Calculated properties

compound & space group & method & K$_{0}$ [GPa] & expt. \\
\hline
As$_{8}$Ge$_{7}$Se$_{8}$Sn & No. 3 & PET-OMat-S+D3(BJ) (machine-learned potential) & 26 & - \\
MgPd$_{2}$Zr & No. 194 & DFT-PBEsol & 132 & - \\
aluminum oxide hydroxide & No. 31 & r2SCAN0 & 181 & bulk modulus 162.9 GPa (single crystal, Brillouin scattering) \\
molybdenum & - & vdW-DF3-opt2 & 273 & bulk modulus 264 GPa (bcc) \\
Mg2Y3Sc & P4/mmm & DFT-PBEsol & 43 & - \\
Mg10AuBi4 & I4/m & r2SCAN+rVV10 & 40 & - \\
MoPt$_{8}$ & No. 139 & MEAM (force field) & 287 & - \\
Ca$_{2}$Mg$_{2}$Sr & No. 127 & DFT-r2SCAN & 22 & - \\
La$_{2}$PtSn$_{4}$ & No. 38 & DFT-r2SCAN & 67 & - \\
AgAuMgTi & No. 216 & rVV10 & 103 & - \\
B$_{3}$C$_{12}$N$_{3}$PSr$_{2}$ & No. 150 & DFT-r2SCAN & 112 & - \\
Co$_{7}$V & No. 225 & DFT-r2SCAN & 179 & - \\
B33 PdZr & - & DFT-r2SCAN & 147 & - \\
AlCLu & No. 63 & PET-MAD-S 1.6 (machine-learned potential) & 102 & - \\
AlCuV & No. 129 & DFT-r2SCAN & 152 & - \\
AgAlCd$_{2}$Se$_{4}$ & No. 121 & DFT-r2SCAN & 55 & - \\
Ni$_{2}$Sc$_{3}$Si$_{3}$ & No. 63 & DFT-r2SCAN & 130 & - \\
Cu$_{4}$HfSc$_{3}$ & No. 166 & DFT-r2SCAN & 106 & - \\
MgNiO$_{7}$P$_{2}$ & No. 5 & r2SCAN+U & 140 & - \\
Ni5OF8 & C2/m & r2SCAN+U & 72 & - \\
IrLa$_{2}$Mg$_{4}$Ni & No. 38 & DFT-r2SCAN & 59 & - \\
LaMnRuGe2 & I-4m2 & DFT-r2SCAN & 109 & - \\
Ba$_{2}$CaSr & No. 99 & DFT-PBEsol & 11 & - \\
rutile nickel difluoride & No. 136 & DFT-PBE & 108 & bulk modulus 120.7 GPa (adiabatic) \\